Crystal	Symmetry	System	Theory	Remark	Result	experiment
hexagonal ordered GaTe₀.₅Se₀.₅	P6₃mc	-	the study of doping limits (r²SCAN+rVV10, against HSE06's band edges)	-	p-type doping limit above the valence-band top -0.75 eV	-
cubic AlSe₄Ta₄Te₄	F-43m	-	r²SCAN+rVV10	-	magnetisation 0.032 T	-
CsNdZnTe3	Cmcm	-	r²SCAN+rVV10	-	bulk modulus 21 GPa	-
rhombohedral ordered Hg₀.₄Mg₀.₆S	R3m	-	evGW0@r²SCAN	-	calculated smallest direct gap 2.092 eV	-
Rb2SeCl6	Fm-3m	holes	HSE06+SOC	-	Seebeck coefficient at 600 K (doping 1e+18 per cm³) 760 μV/K; Seebeck coefficient at 600 K (doping 1e+19 per cm³) 561 μV/K; Seebeck coefficient at 600 K (doping 1e+20 per cm³) 362 μV/K; Seebeck coefficient at 600 K (doping 1e+21 per cm³) 158 μV/K	-
orthorhombic Mo₂Na₂O₇	Cmce	evaluated at temperature T = 300 K	r2SCAN meta-GGA	-	median free path (heat carriers) 7.6 nm; median speed (heat carriers) 2.3 km/s; median lifetime (heat carriers) 3.7 ps	-
hexagonal Ni₃Sn	P6₃/mmc	-	HSEsol	-	calculated band gap 0.0 eV	band gap 0 eV (metallic, no gap)
cubic O₃Sc₂	Ia-3	complex of a Si-for-Sc substitution and a N-for-O substitution	HSE06 hybrid DFT	N_O–Si_Sc(+6) may not be converged; the host may rearrange around N_O–Si_Sc(+6)	transition level above valence band (+6/+5) 0.73 eV; transition level below conduction band (+6/+5) 4.97 eV	-
orthorhombic BeHgS₃Zn	Imm2	(100) biaxial strain, ε = +1.5%	DFT (PBEsol)	-	lowest optical phonon at the zone centre (negative if imaginary) 38.79 cm⁻¹	-
monoclinic BaMoO₈V₂	C2/m	-	r²SCAN+U	-	energy above hull 25 meV/atom; density 3.98 g/cm³	-
monoclinic Se₄Sn₃	C2/m	(001) facet, thickness t = 18.6 Å	TM	doubtful: it includes the strain energy of another functional's geometry	surface energy 0.5 J/m²	-
Cu₂MgSiSe₄(110) (Pmn2₁) deposited on AlN(10-10) (P6₃mc)	-	-	r²SCAN+rVV10 with HSE06 band edges	-	valence offset (film less substrate) 2.19 eV; conduction offset (film less substrate) -1.34 eV	-
orthorhombic Ge₂Sc₅Te₂	Cmce	(001) facet, outermost layer 2 Sc, subsurface Ge	r2SCAN meta-GGA	-	outer atoms move out from slab middle (Sc) -0.18 Å	-
monoclinic Ca₃Cu₂Si₄	C2/m	-	r2SCAN meta-GGA	-	resistivity times mean free path along worst axis 51.0 ×10⁻¹⁶ Ω m²	-
dehydroxylated pyrophyllite (Al2Si4O11)	P-1	P on Si's site, site 2i at 0.23 0.51 0.7	r²SCAN+rVV10 with HSE06 band edges	-	emission width at 300 K (hole capture at charge -1) 0.93 eV	-
cubic InPtRhY	F-43m	-	r2SCAN meta-GGA	-	calculated band gap 0.0 eV	-